tetragonal RuRh2Pt [I-4m2, tetragonal], +0.5% axial strain in the [001] direction / PET-OMat-S (machine-learned potential) (remark: without LO-TO splitting) / highest zone-center phonon frequency: 201 cm-1
rhombohedral SrLa2Rh9 [R-3m, rhombohedral] / r2SCAN / plasma frequency: 3.51 eV / rms Fermi velocity: 2.95 ×10⁵ m/s / resistivity times mean free path: 13.0 ×10⁻¹⁶ Ω m² / lowest plasma frequency: 2.83 eV / highest plasma frequency: 3.80 eV / resistivity times mean free path along best axis: 11.7 ×10⁻¹⁶ Ω m²
amorphous Hf52Al35Ti13 oxide / r2SCAN+rVV10 (remark: a learned potential made the glass; this method failed its lab check; its conductivities tend to be low) / Allen-Feldman thermal conductivity (100 K): 0.390 W/(m K) / Allen-Feldman thermal conductivity (150 K): 0.578 W/(m K) / Allen-Feldman thermal conductivity (200 K): 0.729 W/(m K) / Allen-Feldman thermal conductivity (250 K): 0.843 W/(m K) / Allen-Feldman thermal conductivity (400 K): 1.04 W/(m K) / Allen-Feldman thermal conductivity (500 K): 1.10 W/(m K)
monoclinic AgCu4(PO4)3 [C2/c, monoclinic] / r2SCAN / electron mass (at 5° from the normal to the bc plane): 6.7 m_e
rhombohedral SrZrPI [R3m, rhombohedral], (11-20) face, thickness t = 8.1 Å / HSE06 (remark: doubtful: this k-mesh is coarse for a metal) / surface electron affinity: 2.07 eV
orthorhombic Ca2Ni6Cu3Ag [Imm2, orthorhombic], +1.5% axial strain in the [001] direction / AM05 / density of states within about 0.4 eV of the Fermi level: 1.078 states/eV per atom
orthorhombic CuGeO3 [Pmma, orthorhombic] / r2SCAN+rVV10 / nearest neighbours (Ge–O): 1.75 Å / nearest neighbours (Cu–O): 1.93 Å
Ti2Ir2Cu2GaAl [P-4m2] / r2SCAN / quadrupole coupling size (Ga): 1.11 MHz / highest NQR line (Ga): 0.557 MHz / field gradient Vzz (Al): 0.01 ×10²¹ V/m²
La2CuCoO6 [P21/c] / r2SCAN+U / nearest neighbours (Co–O): 1.94 Å / nearest neighbours (Cu–O): 1.97 Å / nearest neighbours (La–O): 2.41 Å
A15 Mo3Si / r2SCAN / volume: 14.6 Å³/atom; vs experiment: volume 14.61 Å³/atom (diffraction)
cubic Be4B6O12Se [I-43m, cubic] / r2SCAN / formation energy: -2.60 eV/atom
L21 TiFe2Ga, -0.75% (001) biaxial strain / r2SCAN (remark: doubtful) / volume: 13.3 Å³/atom; vs experiment: unstrained TiFe2Ga (Fm-3m): volume 12.54 Å³/atom (diffraction)
V4Al3 [I4/mmm] / r2SCAN / bulk modulus: 152 GPa
tetragonal ScHf4NbSi4 [P4/m, tetragonal] / r2SCAN / magnetisation: 0.048 T / spin polarisation at Fermi level: 6 %
orthorhombic Ho3In5 [Cmcm, orthorhombic] / r2SCAN / volume: 25.2 Å³/atom
C12H14BrNO2 [P21] / r2SCAN+rVV10 / energy above hull: 269 meV/atom / cohesive energy: 4.70 eV/atom / density: 1.68 g/cm³